When IrRh (P4/mmm) is calculated with PET-OMAD-S (machine-learned potential), the K_0 is 334 GPa. When Ca2AlSi2 (Cmcm, orthorhombic) is calculated with r²SCAN, the K_0 is 57 GPa. We ran r2SCAN+rVV10 on Sm2ZrN2S2 (R-3m) and found that its K_0 is 61 GPa. We ran PET-OMAD-S (machine-learned potential) on rubidium (Im-3m, cubic) (at 2 gigapascals) and found that its K_0 is 8 GPa. Experiment gives Rb (bcc, Im-3m) at ambient pressure a bulk modulus of 2.5 GPa. When HfAg2In (Fm-3m, cubic) is calculated with PET-OMAD-S (machine-learned potential), the K_0 is 113 GPa. We ran PBEsol on niobium phosphide (I4_1md, tetragonal) and found that its K_0 is 203 GPa. When it is measured, the bulk modulus is 207 GPa (synchrotron XRD in a diamond anvil cell). When LiIr (P6_3/mmc, hexagonal) is calculated with r²SCAN, the K_0 is 157 GPa. When GaAlP2 (I-42d) is calculated with PET-OMAD-S (machine-learned potential), the K_0 is 81 GPa. We ran r²SCAN on Ba2PbWO6 (P2_1/c, monoclinic) and found that its K_0 is 111 GPa. We ran MACE-MPA-0 (machine-learned potential) on Mg9Zn2CdO12 (C2/m, monoclinic) and found that its K_0 is 149 GPa. When rock-salt BaO (Fm-3m) (at 1.5 GPa) is calculated with LDA, the K_0 is 93 GPa. As measured, BaO (Fm-3m) at ambient pressure has a bulk modulus of 75.4 GPa. When Ba2MgWS6 (Fm-3m, cubic) is calculated with PBEsol, the K_0 is 68 GPa.